Computed values

RbAuBr₄ (#14) | r²SCAN+rVV10 | distance to the convex hull: 0.0 meV atom⁻¹ | cohesive energy: 2.62 eV per atom | ρ: 5.11 g/cm3 | formation energy with SOC: -0.856 eV per atom; vs expt.: formation enthalpy = -0.8594 eV/atom (isoperibol solution calorimetry); RbAuBr4 (phase not stated): density = 4.92 g/cm³ (pycnometry)
ordered AgGa₀.₅Al₀.₅Te₂ (#82), hole carriers | r²SCAN + spin-orbit coupling | (PF/τ)_max (300 K): 5.8 ×10¹⁰ W/(m K² s) | (PF/τ)_max (600 K): 19 ×10¹⁰ W/(m K² s) | (PF/τ)_max (900 K): 34 ×10¹⁰ W/(m K² s)
Ba2Zn3Ga4Sn (P-4m2) | DFT (r2SCAN) | ε2 at 3 eV excluding the intraband (Drude) term: 16 | ε2 at 5 eV excluding the intraband (Drude) term: 5.1
YSe₃O₉ (#9) | hybrid DFT (HSE06) | calculated energy gap: 1.91 eV
Ca₄RuGa (#15) | DFT (r2SCAN) | magnitude of CQ(Ga): 17.9 MHz | max. NQR freq. (Ga): 9.11 MHz
CaMgPH (#166) | DFT (PBEsol) | frequency of the lowest Γ-point optical mode (negative values denote imaginary frequencies): 126.8 1/cm
MgO (#225), carbon on the oxygen site | hybrid DFT (HSE06) | full width at half maximum of the emission band at 300 K for hole capture at charge -1: 0.73 eV
BeZnSi₂P₄ (#82) | r²SCANh | calculated smallest direct gap: 2.04 eV | ρ: 2.98 g/cm3 | decomposition energy ΔEd (compound minus competing phases): 11 meV atom⁻¹
Ag2PbGeS4 (Ama2), electrons | HSE06 + spin-orbit coupling | S at carrier concentration 1e+18 cm⁻³ and T = 600 K: -658 μV/K | S at carrier concentration 1e+19 cm⁻³ and T = 600 K: -460 μV/K | S at carrier concentration 1e+20 cm⁻³ and T = 600 K: -266 μV/K | S at carrier concentration 1e+21 cm⁻³ and T = 600 K: -94 μV/K
HfSn₂SiO₈ (#47) | DFT (PBEsol) | atomic volume: 11.2 Å3/atom
UGeTe₄ (#36) | r²SCAN+rVV10 | calculated ΔE (lowest direct gap − fundamental gap, free-standing 1L): 0.07 eV | IP of the freestanding monolayer: 4.85 eV | ΔE_vac across an isolated layer: 0.00 eV | calculated ΔEg (free-standing 1L − bulk): -0.36 eV | net magnetic moment per unit area of a freestanding monolayer: 0 μB per nm²
palmierite-type Sr₃V₂O₈(0001)/hexagonal Al₅C₃N(0001) | r²SCAN+rVV10 | interface separation energy: 0.867 J m⁻² | smallest cross-interface atomic separation: 1.90 Å | interface dipole Δ: -3.04 eV
CdSnPAs (I212121) | DFT (PBEsol) | frequency of the lowest Γ-point optical mode (negative values denote imaginary frequencies): 47.16 1/cm | isotropic average of the lattice thermal conductivity tensor at 300 K: 10.89 W/mK | orientation-averaged phonon thermal conductivity at 300 K for isotopically pure material: 11.20 W/mK
TlBC₄N₄ (#88) | DFT (r2SCAN) | distance to the convex hull: 487 meV atom⁻¹ | cohesive energy: 5.58 eV per atom | ρ: 2.98 g/cm3 | formation energy with SOC: 0.227 eV per atom; vs expt.: density = 2.895 g/cm³ (tetragonal, calculated from X-ray cell)
Li₂ZnGeO₄ (#7) | DFT (r2SCAN) | shear modulus of elasticity: 45.3 GPa | Young's modulus E: 117 GPa | Poisson ratio: 0.29 | ρ: 4.16 g/cm3 | bulk modulus B: 90.4 GPa | A^U: 0.08
β-NaVO₃ | DFT (r2SCAN) | C44: 34.6 GPa | C55: 15.4 GPa | C66: 22.0 GPa
Zr₁₀RhSnSb₄ (#97) | DFT (r2SCAN) | spectral width of the indefinite-permittivity range: 0.00 eV | absorptive part ε2 of the interband dielectric function averaged from 800 to 2500 nm: 43
TiVO₄ (#51) | WC | net magnetic moment μ: 0.16 μB per atom
K₄Li₂TiGe₄O₁₃ (#104) | r²SCAN shifted to the HSE06 gap | direct absorption edge (α = 1 μm⁻¹): 5.69 eV | calculated onset–gap separation (E_onset − E_gap): 0.23 eV | direct absorption edge (α = 10 μm⁻¹): 5.84 eV | α_dir(589 nm): 0.00 per μm | ideal solar cell efficiency η (thickness L = 0.5 μm, direct absorption): 0.0 %
LuScO₂I₂ (#12) | r²SCAN+rVV10 | magnitude of CQ(Sc): 23.6 MHz | max. NQR freq. (Sc): 4.99 MHz
Cs₂U₂ZrSe₆ (#12) | r²SCAN+rVV10 | U 6d PDOS at EF (states/eV/U atom): 0.050 | U 5f PDOS at EF (states/eV/U atom): 0.36 | Zr 4d PDOS at EF (states/eV/Zr atom): 0.098 | Se 4p PDOS at EF (states/eV/Se atom): 0.024
Sc2NS (Fd-3m) | DFT (r2SCAN) | ρ: 3.94 g/cm3 | decomposition energy ΔEd (compound minus competing phases): 49 meV atom⁻¹ | cohesive energy: 6.04 eV per atom
C20H24Cd2Cl4N2O4 (P-1) | hybrid DFT (HSE06) | calculated energy gap: 2.89 eV
ZrIrLiAl (F-43m) | SevenNet-l3i5 (machine-learned potential) | formation energy from the elements: -0.70 eV per atom